According to GGA-PBEsol, orthorhombic Hg2Mg2S3Se (Pmm2, #25) has a theoretical minimum vertical band gap of 0.824 eV.
At the r²SCAN0 level, CuAu-ordered CuInS2 (P-4m2) (-0.5% uniaxial strain along [110]) shows a theoretical minimum vertical band gap of 2.132 eV and a median optical transition energy E_med of 7.119 eV. Experimentally, unstrained CuInS2 (I-42d) has a band gap of 1.55 eV (bulk).
At the HSE level, tetragonal BMg3N3 (P4/mmm, #123) shows a theoretical minimum vertical band gap of 1.594 eV.
At the rVV10 level, C2H6Br2SSe (P21/c) (at 1 GPa) shows a theoretical minimum vertical band gap of 1.934 eV.
According to HLE17, Li2Be2PSb (P4mm) has a theoretical minimum vertical band gap of 1.699 eV.
According to DD-r²SCANH, gamma-GaSe (R3m) (at 4.5 GPa) has a theoretical minimum vertical band gap of 2.052 eV. In experiments on GaSe (R3m) at ambient pressure, the band gap is 2.0 eV.
According to CAM-B3LYP, triclinic C20H24N4O10 (P-1, #2) has a theoretical minimum vertical band gap of 5.913 eV.
According to GLLB-SC, cubic AlB3N4 (P-43m, #215) (at 16 GPa) has a theoretical minimum vertical band gap of 5.889 eV.